Computed values

crystal; space group; method; result; experiment
BaY2O4; Fd-3m; r²SCAN; "energy above hull 31 meV/atom; cohesive energy 6.65 eV/atom; density 5.10 g/cm³"; -
C6H10N2Na2O10S2Zn; P21/c; r2SCAN+rVV10; "energy above hull 138 meV/atom; cohesive energy 4.50 eV/atom; density 2.22 g/cm³"; -
C4H8N10O2; P-1; r2SCAN+rVV10; "energy above hull 317 meV/atom; cohesive energy 4.38 eV/atom; density 1.77 g/cm³"; -
Cs2K3NiAs2; P63/mmc; r2SCAN+rVV10; "energy above hull 49 meV/atom; cohesive energy 2.32 eV/atom; density 3.43 g/cm³"; -
Ce3CCl5; C2/c; r2SCAN+U; "energy above hull 0.0 meV/atom; density 4.19 g/cm³"; -
In3CrF6; P4/mnc; r2SCAN+U; "energy above hull 78 meV/atom; density 4.87 g/cm³"; -
RaGdCuTe3; Cmcm; r2SCAN+rVV10; "energy above hull 0.0 meV/atom; cohesive energy 4.37 eV/atom; density 7.12 g/cm³; formation energy with spin-orbit coupling -1.427 eV/atom"; -
LiTlPuBr6; P-31c; r2SCAN+rVV10; "energy above hull 34 meV/atom; cohesive energy 3.31 eV/atom; density 5.12 g/cm³; formation energy with spin-orbit coupling -1.464 eV/atom"; -
MgTe; R3m; r2SCAN+rVV10; "energy above hull 0.0 meV/atom; cohesive energy 3.19 eV/atom; density 3.78 g/cm³; formation energy with spin-orbit coupling -1.020 eV/atom"; "MgTe (P63mc): formation enthalpy -208 kJ/mol (powder, tabulated experimental enthalpy); MgTe (phase not stated): cohesive energy 571 kJ/mol (heats of formation); MgTe (wurtzite, P63mc): density 3.85 g/cm³"
NaGaH3BP2O10; C2/c; r²SCAN; "energy above hull 0.0 meV/atom; cohesive energy 5.00 eV/atom; density 3.19 g/cm³"; -
CaCdCl4; P2/m; r2SCAN+rVV10; "energy above hull 29 meV/atom; cohesive energy 3.55 eV/atom; density 3.12 g/cm³"; -
K2Be3SiAs4; C222; r²SCAN; "energy above hull 2 meV/atom; cohesive energy 3.38 eV/atom; density 3.52 g/cm³"; -